formula & symmetry & system & method & mean atomic volume [Å³ per atom] & measured \\
\hline
monoclinic WCoPb₂O₆ & C2/m, no. 12 & - & r2SCAN+U & 12.8 & - \\
tetragonal PbKRbBr₄ & I4mm, no. 107 & - & r2SCAN+rVV10 & 41.1 & - \\
hexagonal Fe₃Zr₂Ge & P6₃/mmc, no. 194 & - & r²SCAN & 15.1 & - \\
tetragonal Pd₅CrTe & P4/mmm, no. 123 & at 4 GPa & MACE-MPA-0 (machine-learned potential) & 16.6 & - \\
orthorhombic ScYSrTe₄ & Pnma, no. 62 & - & r²SCAN & 32.9 & - \\
orthorhombic Zn₄CuSc & Pmma, no. 51 & - & r²SCAN & 15.3 & - \\
hexagonal Ga₅RhZr₃ & P6̄2m, no. 189 & - & r²SCAN & 17.2 & - \\
TlGa3Al2As6 & P3m1 & - & r²SCAN & 24.0 & - \\
2H-NbS2 & P63/mmc & - & rVV10 & 20.2 & - \\
Hf4Zr2In3C3 & C2/c & - & r²SCAN & 17.9 & - \\
triclinic OsCsHCl₆ & P1̄, no. 2 & - & r2SCAN+rVV10 & 24.6 & - \\
Au3PSSe3 & Cm & - & r²SCAN & 23.8 & - \\
cubic BiCoLa₃ & Pm3̄m, no. 221 & - & r2SCAN+rVV10 & 29.4 & - \\
cubic ZrBaO₃ & - & -1% uniaxial strain along [001] & r²SCAN & 14.8 & unstrained ZrBaO3 (Pm-3m): volume 14.73 Å³/atom (diffraction) \\
tetragonal In₂Ba₂O₅ & P4/mmm, no. 123 & - & SCAN+rVV10 & 16.3 & In2Ba2O5 (Ima2): volume 16.97 Å³/atom (diffraction) \\
rhombohedral Pb₃Sn₂Si₃ & R3m, no. 160 & - & r²SCAN & 28.7 & - \\
hexagonal ordered K₀.₅Na₀.₅S & P6₃/mmc, no. 194 & - & r2SCAN+rVV10 & 26.1 & - \\
Pb3SiGe8 & P1 & - & PET-OMat-S (machine-learned potential) & 28.0 & - \\
monoclinic NpBa₂Cs₃S₆ & C2/m, no. 12 & - & r2SCAN+rVV10 & 33.5 & - \\
trigonal MoWYO₆ & P312, no. 149 & - & r²SCAN & 12.8 & - \\
Mg2Pt2Ga & C2/m & - & HSE06 & 17.4 & - \\
trigonal Ti₂CH₂ & P3̄m1, no. 164 & - & optB86b-vdW & 8.3 & - \\
K3SmSb2 & I-42d & - & HSEsol & 40.2 & - \\
Bi2O3 & Pnma & - & r2SCAN+D4 & 17.7 & Bi2O3 (P-421c): volume 16.88 Å³/atom (diffraction) \\
orthorhombic CuAgZr₄ & Cmmm, no. 65 & - & optPBE-vdW & 20.7 & - \\
Pt4AgTiCu4 & Pmmm & -4.5% biaxial strain in the (100) plane & CHGNet 0.3.0 (machine-learned potential) & 14.2 & - \\
perite BiPbO₂Cl & - & - & PBEsol & 19.2 & volume 19.49 Å³/atom (diffraction) \\
rhombohedral AcHBrCl & R3m, no. 160 & - & r2SCAN+rVV10 & 26.1 & - \\
36H-SiC & - & +1.5% uniaxial strain along [0001] & r2SCAN+D4 & 10.4 & unstrained SiC (P3m1): volume 10.33 Å³/atom (diffraction) \\
monoclinic ZrRb₂CsCl₈ & P2/m, no. 10 & - & r2SCAN+rVV10 & 29.8 & - \\
VNb2CN2 & Amm2 & - & r²SCAN & 10.3 & - \\
tetragonal ZnAuAgSiS₄ & I4̄, no. 82 & +1% biaxial strain in the (001) plane & PET-OMAD-S (machine-learned potential) & 20.2 & - \\